Simulation summary

PBEsol predicts that Pt$_{3}$Rh$_{3}$IrFe$_{2}$ (Cm) (+1.5% biaxial strain parallel to (010)) (remark: not the ground state) has a magnetization M of 0.71 μB/atom. r²SCAN gives LiEu2Pd4Si3 (P-4m2) a Si 3p electron count per atom (filled states) of 2.9 and a normalized first moment of the occupied Si 3p projected density of states about E$_{F}$ of -3.11 eV. r2SCAN+SOC predicts that CrRaF$_{6}$ (C2/m) has a m$_{orb}$(Cr) for M ∥ b of -0.045 μB. r²SCAN gives Al$_{6}$HfSc (P4/mmm) (remark: metallic, and in good metals electrons carry most of the heat) a bulk-to-shear modulus ratio of 1.37, a speed of sound (longitudinal) of 6.57 km s⁻¹, a v$_{t}$ of 4.00 km s⁻¹, an average acoustic velocity of 4.42 km s⁻¹, a T$_{D}$ of 513 K and a theoretical minimum κ$_{L}$ of 1.2 W m⁻¹ K⁻¹. PBEsol predicts that Ag$_{2}$Au$_{2}$CaBa (P$\bar{3}$m1) (at p = 2 GPa) (remark: without LO-TO splitting) has an ω$_{max}$(Γ) of 189 cm⁻¹. r²SCAN predicts that ZnRh$_{3}$Ca$_{2}$Ge$_{4}$ (P$\bar{4}$m2) has a DOS at E$_{F}$ of 0.57 per eV per atom. r²SCAN gives the ordered ZnSe$_{0.875}$S$_{0.125}$(100) surface (F$\bar{4}$3m) (terminated by a half-occupied layer of Zn, with 4 Se beneath, from the bulk band edges) a surface ionization energy of 5.61 eV. r²SCAN predicts that Mg3InN (Pm-3m) has a σ$_{abs}$/V for a small spherical nanoparticle in water at λ = 400–700 nm of 30 μm²/μm³ and a σ$_{abs}$/V for a small spherical nanoparticle in water at λ = 700–1350 nm of 5.3 μm²/μm³. r2SCAN+rVV10 predicts that Tl$_{6}$I$_{3}$ClF$_{2}$ (C2/m) has a Cl 3p electron count per atom (filled states) of 5.4, an occupied Cl 3p band centre relative to the VBM of -2.86 eV, a F 2p electron count per atom (filled states) of 5.6 and an occupied F 2p band centre relative to the VBM of -3.35 eV. r²SCAN predicts that GaHfPd$_{2}$ (P6$_{3}$/mmc) has a shortest Pd–Ga distance of 2.58 angstrom and a shortest Pd–Hf distance of 2.83 angstrom. r²SCAN predicts that normal spinel magnesium orthostannate has a highest polar longitudinal optical phonon frequency of 741 cm⁻¹. r²SCAN gives PaRbCsO$_{4}$ (I4mm) an absolute value of the nuclear quadrupole coupling constant of rubidium of 1.20 MHz and a highest-frequency Rb NQR line of 0.601 MHz. r²SCAN gives Pd2In (Pnma) an avg. Im ε$_{inter}$ for λ from 800 to 2500 nm of 35. In the lab, Ni0.5Pt0.5 (alloy, Fm-3m) shows a saturation moment per atom of 0.22 μB (average moment per atom). LDA predicts that NiPt (Pmmn) has a magnetization M of 0.52 μB/atom. r²SCAN predicts that Al$_{2}$Mg$_{2}$O$_{5}$ (P2/m) has a formation enthalpy of -3.16 eV atom⁻¹. When MnMgGe (P4/nmm) is measured, the ordered moment is 3.3 μB (for Mn, give or take 0.1, if the moments lie in the basal plane, at 2 K, by neutron diffraction). PBEsol gives MnMgGe (P4/nmm) a density of electronic states g(E) within roughly 0.2 eV on either side of the Fermi level of 0.551 states/eV per atom, a spin polarisation in the vicinity of the Fermi level of -16.41 % and a max. atomic spin moment m$_{s}$ of 1.961 μB. r²SCAN predicts that VTl$_{3}$Se$_{4}$ (I$\bar{4}$3m) has a formation enthalpy of -0.66 eV atom⁻¹. r2SCAN+rVV10 predicts that a neutral In vacancy in ZnIn2SnAs4 (I-42m) (In-rich) (remark: ends as As on In's site beside a vacancy of As) has an energy of formation with atoms fixed at their unrelaxed positions of 4.12 eV. r²SCAN gives the Cd$_{2}$Th(11$\bar{2}$0) surface (P6/mmm) (film 12.5 angstroms in thickness) a surface formation energy of 1.00 J/m². r²SCAN gives ZnCaSrP$_{2}$ (Cmc2$_{1}$) a spontaneous polarization of 16.4 μC/cm2, a switching energy barrier ΔE (upper limit) of 47.0 meV atom⁻¹, a polar double-well depth (upper bound) of 47.0 meV atom⁻¹, an intrinsic coercive field E$_{c}$ (upper bound) of 29.4 MV/cm and an energy of the nonpolar reference structure relative to the polar phase of 47.0 meV atom⁻¹. When Ca4PrO(BO3)3 (Cm) is measured, a = 8.135, b = 16.067, c = 3.602 Å (295 K, powder XRD, on the paper's own axes). HSE06 predicts that PrCOB (Cm) has a cell parameter a of 8.149 angstrom, a unit-cell parameter b of 16.039 angstrom, a lattice parameter c of 3.621 angstrom and a unit cell parameter beta of 101.47 °. r2SCAN+U gives Ba$_{2}$CoSe$_{2}$O$_{6}$Cl$_{2}$ (Pnnm) a vibrational free energy at 50 K of 52 meV atom⁻¹, a vibrational free energy at 100 K of 49 meV atom⁻¹, a vibrational free energy at 200 K of 33 meV atom⁻¹, a vibrational free energy at 298 K of 8 meV atom⁻¹, a vibrational free energy at 600 K of -106 meV atom⁻¹ and a vibrational free energy at 1000 K of -314 meV atom⁻¹. r²SCAN predicts that Hf2TiIrAu2Al3 (Amm2) has a formation enthalpy of -0.77 eV atom⁻¹. r²SCAN predicts that Y2NiIr3Si4 (P-4m2) has a site-projected magnetic moment of Ni of 0.36 μB.